{"formula": "VCr2MgB4", "sg": "#47", "xc": "PBEsol", "remark": "without LO-TO splitting", "highest-frequency Γ mode without LO–TO splitting [cm-1]": 883}
{"formula": "CdZn4S2Te3", "sg": "#160", "case": "(10-10)-plane biaxial strain: +0.8%", "xc": "MACE-MPA-0+D3(BJ) (machine-learned potential)", "remark": "without LO-TO splitting", "highest-frequency Γ mode without LO–TO splitting [cm-1]": 293}
{"formula": "Cu2InBSe4", "sg": "#82", "xc": "r2SCAN", "remark": "without LO-TO splitting", "highest-frequency Γ mode without LO–TO splitting [cm-1]": 519}
{"formula": "Ba2Li2HfS5", "sg": "#12", "xc": "PBEsol", "remark": "without LO-TO splitting", "highest-frequency Γ mode without LO–TO splitting [cm-1]": 455}
{"formula": "NaNd3GeS7", "sg": "P63", "xc": "r2SCAN", "remark": "without LO-TO splitting", "highest-frequency Γ mode without LO–TO splitting [cm-1]": 425}
{"formula": "InAl7N8", "sg": "#8", "xc": "HSE06", "remark": "without LO-TO splitting", "highest-frequency Γ mode without LO–TO splitting [cm-1]": 765}
{"formula": "Ca3HfTiO7", "sg": "#107", "xc": "SevenNet-l3i5 (machine-learned potential)", "remark": "without LO-TO splitting", "highest-frequency Γ mode without LO–TO splitting [cm-1]": 727}
{"formula": "TaRuNiCu", "sg": "#47", "xc": "HISS", "remark": "without LO-TO splitting", "highest-frequency Γ mode without LO–TO splitting [cm-1]": 272}
{"formula": "GdTa3O9", "sg": "#11", "xc": "r2SCAN", "remark": "has imaginary modes; without LO-TO splitting", "highest-frequency Γ mode without LO–TO splitting [cm-1]": 961}
{"formula": "hexagonal Y2O2S", "sg": "#164", "xc": "r2SCAN", "remark": "without LO-TO splitting", "highest-frequency Γ mode without LO–TO splitting [cm-1]": 470}
{"formula": "Mn2TiO6", "sg": "P1", "xc": "PBEsol+U", "remark": "without LO-TO splitting", "highest-frequency Γ mode without LO–TO splitting [cm-1]": 782}
{"formula": "BaYMnSe4", "sg": "#2", "xc": "r²SCAN+rVV10", "remark": "has imaginary modes; without LO-TO splitting", "highest-frequency Γ mode without LO–TO splitting [cm-1]": 272}
{"formula": "beta-Ga2O3", "sg": "#12", "case": "(010)-plane biaxial strain: +1.5%", "xc": "PBEsol", "remark": "without LO-TO splitting", "highest-frequency Γ mode without LO–TO splitting [cm-1]": 710, "lab value": "unstrained Ga2O3 (beta, monoclinic, C2/m): highest zone-centre phonon = 767.3 cm⁻¹ (293 K, polarized micro-Raman)"}
{"formula": "LiUO3", "sg": "R3c", "xc": "r²SCAN+U", "remark": "without LO-TO splitting", "highest-frequency Γ mode without LO–TO splitting [cm-1]": 752}
{"formula": "ZrMnPt", "sg": "P4/nmm", "xc": "HSE06", "remark": "not the ground state; without LO-TO splitting", "highest-frequency Γ mode without LO–TO splitting [cm-1]": 245}
{"formula": "L12 ZrPt3", "xc": "LDA", "remark": "without LO-TO splitting", "highest-frequency Γ mode without LO–TO splitting [cm-1]": 190}
{"formula": "Sr2ScNbO6", "sg": "C2/m", "xc": "PBEsol", "remark": "without LO-TO splitting", "highest-frequency Γ mode without LO–TO splitting [cm-1]": 806}
{"formula": "TeSe3O", "sg": "#1", "case": "(010)-plane biaxial strain: -1%", "xc": "PBEsol", "remark": "without LO-TO splitting", "highest-frequency Γ mode without LO–TO splitting [cm-1]": 543}
{"formula": "EuHCl", "sg": "P4/nmm", "xc": "r2SCAN", "remark": "without LO-TO splitting", "highest-frequency Γ mode without LO–TO splitting [cm-1]": 972}
{"formula": "InGa2Zn", "sg": "#123", "case": "at the lattice parameters of InGa2Sn", "xc": "HSE06", "remark": "without LO-TO splitting", "highest-frequency Γ mode without LO–TO splitting [cm-1]": 121}
{"formula": "zinc-blende InP", "sg": "#216", "case": "under biaxial strain of +2% in the (110) plane, other dimensions fixed", "xc": "GFN1-xTB (tight binding)", "remark": "without LO-TO splitting", "highest-frequency Γ mode without LO–TO splitting [cm-1]": 313, "lab value": "unstrained InP (zinc blende (B3), F-43m): highest zone-centre phonon = 306.9 cm⁻¹ (confocal micro-Raman)"}
{"formula": "HgCu5", "sg": "P-62m", "xc": "HSE06", "remark": "without LO-TO splitting", "highest-frequency Γ mode without LO–TO splitting [cm-1]": 202}
{"formula": "Zn3Se2Te", "sg": "#44", "xc": "PET-MAD-S 1.6 (machine-learned potential)", "remark": "without LO-TO splitting", "highest-frequency Γ mode without LO–TO splitting [cm-1]": 217}
{"formula": "hcp Pd", "sg": "P63/mmc", "xc": "SG4", "remark": "without LO-TO splitting", "highest-frequency Γ mode without LO–TO splitting [cm-1]": 226}
{"formula": "Mg2GaBiO6", "sg": "#146", "xc": "PBEsol", "remark": "without LO-TO splitting", "highest-frequency Γ mode without LO–TO splitting [cm-1]": 614}
{"formula": "In4GaP4Sb", "sg": "Imm2", "case": "at 3 GPa", "xc": "PBEsol", "remark": "without LO-TO splitting", "highest-frequency Γ mode without LO–TO splitting [cm-1]": 341}
{"formula": "Ca2AsH", "sg": "P-3m1", "xc": "r2SCAN", "remark": "without LO-TO splitting", "highest-frequency Γ mode without LO–TO splitting [cm-1]": 519}
{"formula": "colusite Cu13Ge3WS16", "xc": "r2SCAN", "remark": "without LO-TO splitting", "highest-frequency Γ mode without LO–TO splitting [cm-1]": 434}
{"formula": "Sc2S3", "sg": "#148", "case": "pressure: 1 GPa", "xc": "r²SCAN+D3(BJ)", "remark": "without LO-TO splitting", "highest-frequency Γ mode without LO–TO splitting [cm-1]": 367}
{"formula": "ZrCu2Sb", "sg": "#194", "xc": "PBEsol", "remark": "without LO-TO splitting", "highest-frequency Γ mode without LO–TO splitting [cm-1]": 197}
{"formula": "Rh4GaAlSn2", "sg": "Pmmm", "case": "on the lattice of Co4GaAlSn2", "xc": "PBEsol", "remark": "without LO-TO splitting", "highest-frequency Γ mode without LO–TO splitting [cm-1]": 360}
{"formula": "LaCuIn3", "sg": "#107", "xc": "PET-MAD-S 1.6 (machine-learned potential)", "remark": "without LO-TO splitting", "highest-frequency Γ mode without LO–TO splitting [cm-1]": 230}